Computed values

Calculations on rhombohedral Al4C3 (R-3m) (at 10 GPa) with PBEsol yield an entropy at 298.15 K of 81.76 J/(mol K). In experiments on Al4C3 (R-3m) at ambient pressure, the standard entropy is 88.97 J/(mol K) (powder, 298.15 K, third-law integration of adiabatic calorimetry from 18 K).